DFT results

| compound | space group | system | experiment | theory | result |
|---|---|---|---|---|---|
| Heusler InPd2Lu | - | - | - | PET-OMAD-S (machine-learned potential) | VRH shear modulus G 31.48 GPa; Hill-averaged Young's modulus 86.54 GPa; elastic constant C11 136.4 GPa; elastic constant C12 104.1 GPa; elastic constant C44 49.03 GPa; Poisson's ratio (Voigt–Reuss–Hill average) 0.374 |
| rock-salt CsF | Fm-3m | - | shear modulus 9.61 GPa (NaCl structure, polycrystal, 298 K, Voigt-Reuss-Hill average of single-crystal constants, from single-crystal elastic constants), Young's modulus 25.41 GPa (NaCl structure, polycrystal, 298 K, Voigt-Reuss-Hill average of single-crystal constants, from single-crystal elastic constants), C11 44.06 GPa (NaCl structure, single crystal, 298 K, adiabatic, ultrasonic), C12 13.8 GPa (NaCl structure, single crystal, 298 K, adiabatic, ultrasonic), C44 7.58 GPa (rocksalt) | GGA-PBEsol | VRH shear modulus G 10.65 GPa; Hill-averaged Young's modulus 28.07 GPa; elastic constant C11 48.77 GPa; elastic constant C12 14.27 GPa; elastic constant C44 7.63 GPa |
| 2H-ZnS | - | - | shear modulus 33.3 GPa (single crystal), Young's modulus 87.3 GPa (single crystal), C11 124 GPa (single crystal, ultrasonic), C12 66.3 GPa, C13 50.9 GPa | GGA-PBEsol | VRH shear modulus G 33.88 GPa; Hill-averaged Young's modulus 88.96 GPa; elastic constant C11 127.0 GPa; elastic constant C12 60.75 GPa; elastic constant C13 46.94 GPa |
| K4Cl3F | Pm-3m | - | - | PET-OMAD-S (machine-learned potential) | VRH shear modulus G 11.11 GPa; Hill-averaged Young's modulus 28.19 GPa; ω_max(Γ) of the simulation cell 172.4 cm^-1; Poisson's ratio (Voigt–Reuss–Hill average) 0.268; longitudinal sound velocity vl (polycrystalline) 4.114 km s⁻¹; S-wave velocity of the polycrystalline material 2.315 km s⁻¹ |
| KNaI2 (potassium sodium iodide) | P4/mmm | - | - | GGA-PBEsol | VRH shear modulus G 7.21 GPa; Hill-averaged Young's modulus 18.53 GPa; ω_max(Γ) of the simulation cell 138.2 cm^-1; ΔE_mix vs. Fm-3m NaI and Fm-3m KI 28.94 meV/atom; Poisson's ratio (Voigt–Reuss–Hill average) 0.285; longitudinal sound velocity vl (polycrystalline) 2.643 km s⁻¹ |
| ZnCdGeO4 | Imma | - | - | MACE-MPA-0 (machine-learned potential) | VRH shear modulus G 54.66 GPa; Hill-averaged Young's modulus 144.3 GPa |
| cubic BaCl2 | Fm-3m | - | - | PBE+D3(BJ) | VRH shear modulus G 12.33 GPa; Hill-averaged Young's modulus 32.75 GPa; elastic constant C11 54.27 GPa; elastic constant C12 20.53 GPa; elastic constant C44 9.97 GPa |
| AlHfC2 (aluminum hafnium carbide) | P-6m2 | - | - | PET-OMat-S (machine-learned potential) | VRH shear modulus G 66.43 GPa; Hill-averaged Young's modulus 175.8 GPa; Poisson's ratio (Voigt–Reuss–Hill average) 0.323; longitudinal sound velocity vl (polycrystalline) 5.976 km s⁻¹; S-wave velocity of the polycrystalline material 3.054 km s⁻¹; Debye temperature from elastic constants 429.1 K |
| 3C-SiC | - | +1.5% [111] uniaxial strain | unstrained SiC (3C (β), F-43m): Poisson's ratio 0.14; unstrained SiC (zinc blende (3C, beta), F-43m): shear modulus 192 GPa (quoted earlier experiment); unstrained SiC (β, F-43m): Young's modulus 420 GPa | GGA-PBEsol | VRH shear modulus G 184.7 GPa; Hill-averaged Young's modulus 429.2 GPa; elastic strain energy 3.694 meV/atom; uniaxial stress (tension positive) 7.809 GPa; Poisson's ratio (Voigt–Reuss–Hill average) 0.162 |
| frankdicksonite (BaF2) | - | external pressure of 4 GPa | BaF2 (Fm-3m) at ambient pressure: shear modulus 25.2 GPa (295 K, Hill average of single-crystal elastic constants), Young's modulus 65 GPa, C11 90.7 GPa (293 K), C12 42 GPa (300 K); BaF2 (frankdicksonite, Fm-3m) at ambient pressure: C44 25.3 GPa (single crystal, 298 K) | GGA-PBEsol | VRH shear modulus G 26.54 GPa; Hill-averaged Young's modulus 71.79 GPa; elastic constant C11 114.0 GPa; elastic constant C12 64.82 GPa; elastic constant C44 27.94 GPa |
| NaHF2 | R-3m | - | - | GGA-PBEsol | VRH shear modulus G 10.70 GPa; Hill-averaged Young's modulus 29.13 GPa; elastic constant C11 45.08 GPa; elastic constant C12 18.78 GPa; elastic constant C13 28.55 GPa |
| TiMoC (titanium molybdenum carbide) | R3m | - | - | SevenNet-l3i5 (machine-learned potential) | VRH shear modulus G 61.74 GPa; Hill-averaged Young's modulus 167.1 GPa; elastic constant C11 287.2 GPa; elastic constant C12 133.6 GPa; elastic constant C13 149.7 GPa; elastic constant C33 266.9 GPa |
| Al2CGe | P63/mmc | - | - | GGA-PBEsol | VRH shear modulus G 74.39 GPa; Hill-averaged Young's modulus 186.3 GPa; elastic constant C11 283.9 GPa; elastic constant C12 91.22 GPa; elastic constant C13 18.01 GPa; elastic constant C33 308.9 GPa |
| MoSiAs | P4/nmm | - | - | PET-OMAD-S (machine-learned potential) | VRH shear modulus G 67.16 GPa; Hill-averaged Young's modulus 176.9 GPa; elastic constant C11 198.4 GPa; elastic constant C12 150.8 GPa; elastic constant C13 119.9 GPa; elastic constant C33 277.7 GPa |
| MgGeN2 | R3m | (0001) biaxial strain, ε = -2.4% | - | GGA-PBEsol | VRH shear modulus G 70.91 GPa; Hill-averaged Young's modulus 185.7 GPa; elastic constant C11 304.9 GPa; elastic constant C12 117.8 GPa; elastic constant C13 69.40 GPa |
| delafossite CuInO2 | R-3m | - | - | PET-OMAD-S (machine-learned potential) | VRH shear modulus G 32.43 GPa; Hill-averaged Young's modulus 89.93 GPa; ω_max(Γ) of the simulation cell 650.5 cm^-1; Poisson's ratio (Voigt–Reuss–Hill average) 0.387; longitudinal sound velocity vl (polycrystalline) 5.237 km s⁻¹; S-wave velocity of the polycrystalline material 2.252 km s⁻¹ |
| diamond cubic Si | - | - | shear modulus 64 GPa (300 K), Young's modulus 163 GPa, C11 165.64 GPa (single crystal, 298 K, pure, ultrasonic), C12 65.23 GPa (single crystal, 298 K), C44 79.6 GPa (cubic, single crystal, 298 K) | GGA-PBE | VRH shear modulus G 62.69 GPa; Hill-averaged Young's modulus 152.3 GPa; elastic constant C11 153.2 GPa; elastic constant C12 56.82 GPa; elastic constant C44 74.76 GPa |
| Y2ZnHg | Fm-3m | - | - | GGA-PBEsol | VRH shear modulus G 31.35 GPa; Hill-averaged Young's modulus 82.00 GPa; ω_max(Γ) of the simulation cell 149.8 cm^-1; ΔE_mix vs. Pm-3m YZn and Pm-3m YHg 11.93 meV/atom; Poisson's ratio (Voigt–Reuss–Hill average) 0.308; longitudinal sound velocity vl (polycrystalline) 3.789 km s⁻¹ |
| SnSi7 (tin silicide) | R3m | - | - | PET-OMAD-S (machine-learned potential) | VRH shear modulus G 39.50 GPa; Hill-averaged Young's modulus 101.5 GPa; elastic constant C11 137.9 GPa; elastic constant C12 51.27 GPa; elastic constant C13 43.98 GPa; elastic constant C33 151.7 GPa |
| Ni5Pd intermetallic | P-3m1 | - | - | MACE-MPA-0 (machine-learned potential) | VRH shear modulus G 72.84 GPa; Hill-averaged Young's modulus 194.0 GPa; elastic constant C11 312.7 GPa; elastic constant C12 164.4 GPa; elastic constant C13 114.6 GPa; elastic constant C33 317.6 GPa |
| KYS2 (potassium yttrium sulfide) | R-3m | - | - | PET-OMAD-S (machine-learned potential) | VRH shear modulus G 28.94 GPa; Hill-averaged Young's modulus 71.26 GPa; elastic constant C11 92.31 GPa; elastic constant C12 22.79 GPa; elastic constant C13 24.10 GPa; elastic constant C33 72.68 GPa |
| GaAlP2 (gallium aluminum phosphide) | P3m1 | (0001) biaxial strain, ε = -2% | - | GGA-PBEsol | VRH shear modulus G 48.31 GPa; Hill-averaged Young's modulus 124.2 GPa; elastic constant C11 170.3 GPa; elastic constant C12 68.62 GPa; elastic constant C13 49.02 GPa |
| rock-salt ZnO | Fm-3m | - | ZnO (P63mc): Young's modulus 123 GPa; ZnO (wurtzite, P63mc): shear modulus 46 GPa (Voigt average from measured single-crystal stiffnesses) | GGA-PBE | VRH shear modulus G 58.53 GPa; Hill-averaged Young's modulus 157.1 GPa; elastic constant C11 213.6 GPa; elastic constant C12 141.8 GPa; elastic constant C44 81.16 GPa |
| α-Ga2O3 | R-3c | at 3 GPa | Ga2O3 (C2/m) at ambient pressure: shear modulus 79.9 GPa (single crystal, resonant ultrasound spectroscopy); Ga2O3 (R-3c): Young's modulus 283.4 GPa (film, (0001) face, nanoindentation) | GGA-PBEsol | VRH shear modulus G 98.59 GPa; Hill-averaged Young's modulus 259.0 GPa; elastic constant C11 400.5 GPa; elastic constant C12 187.2 GPa; elastic constant C13 142.4 GPa |
| Ni3Sn2Te2 (nickel tin telluride) | R-3m | - | - | PET-MAD-S 1.6 (machine-learned potential) | VRH shear modulus G 25.63 GPa; Hill-averaged Young's modulus 68.37 GPa; elastic constant C11 103.2 GPa; elastic constant C12 54.75 GPa; elastic constant C13 57.87 GPa; elastic constant C33 77.20 GPa |
| CsNa3I4 (cesium sodium iodide) | Pm-3m | - | - | GGA-PBEsol | VRH shear modulus G 6.22 GPa; Hill-averaged Young's modulus 16.18 GPa; ω_max(Γ) of the simulation cell 128.8 cm^-1; Poisson's ratio (Voigt–Reuss–Hill average) 0.301; longitudinal sound velocity vl (polycrystalline) 2.470 km s⁻¹; S-wave velocity of the polycrystalline material 1.317 km s⁻¹ |
| cubic Mg2Si | - | +1.6% [111] uniaxial strain | unstrained Mg2Si (Fm-3m): shear modulus 47.6 GPa (Voigt average from measured stiffnesses), Poisson's ratio 0.18; unstrained Mg2Si (antifluorite, Fm-3m): Young's modulus 120 GPa | GGA-PBEsol | VRH shear modulus G 43.24 GPa; Hill-averaged Young's modulus 102.2 GPa; elastic strain energy 1.735 meV/atom; uniaxial stress (tension positive) 1.649 GPa; Poisson's ratio (Voigt–Reuss–Hill average) 0.182; longitudinal sound velocity vl (polycrystalline) 7.470 km s⁻¹ |
| ZrSiC2 | P3m1 | - | - | GGA-PBEsol | VRH shear modulus G 52.81 GPa; Hill-averaged Young's modulus 143.2 GPa; elastic constant C11 272.4 GPa; elastic constant C12 93.67 GPa; elastic constant C13 132.6 GPa |
| SrPd2P2 | Fmmm | - | - | PET-OMAD-S (machine-learned potential) | VRH shear modulus G 53.45 GPa; Hill-averaged Young's modulus 138.5 GPa; elastic constant C11 174.2 GPa; elastic constant C12 67.89 GPa; elastic constant C13 86.57 GPa; elastic constant C33 191.0 GPa |
| GaBAs2 | P-4m2 | - | - | PET-OMAD-S (machine-learned potential) | VRH shear modulus G 57.24 GPa; Hill-averaged Young's modulus 142.3 GPa; elastic constant C11 178.8 GPa; elastic constant C12 34.09 GPa; elastic constant C13 61.25 GPa; elastic constant C33 161.8 GPa |
| rock-salt CsCl | Fm-3m | - | CsCl (CsCl structure, Pm-3m): Young's modulus 25.17 GPa (polycrystal, 298 K, Voigt-Reuss-Hill average of single-crystal constants, from single-crystal elastic constants); CsCl (CsCl type, Pm-3m): shear modulus 9.91 GPa (293 K, Hill average from single-crystal constants, ultrasonic pulse) | GGA-PBEsol | VRH shear modulus G 6.71 GPa; Hill-averaged Young's modulus 17.49 GPa; elastic constant C11 34.36 GPa; elastic constant C12 5.05 GPa; elastic constant C44 3.73 GPa |
| ZrSiO | P4/nmm | - | - | PET-OMAD-S (machine-learned potential) | VRH shear modulus G 110.3 GPa; Hill-averaged Young's modulus 273.7 GPa; elastic constant C11 308.9 GPa; elastic constant C12 133.4 GPa; elastic constant C13 76.59 GPa; elastic constant C33 395.9 GPa |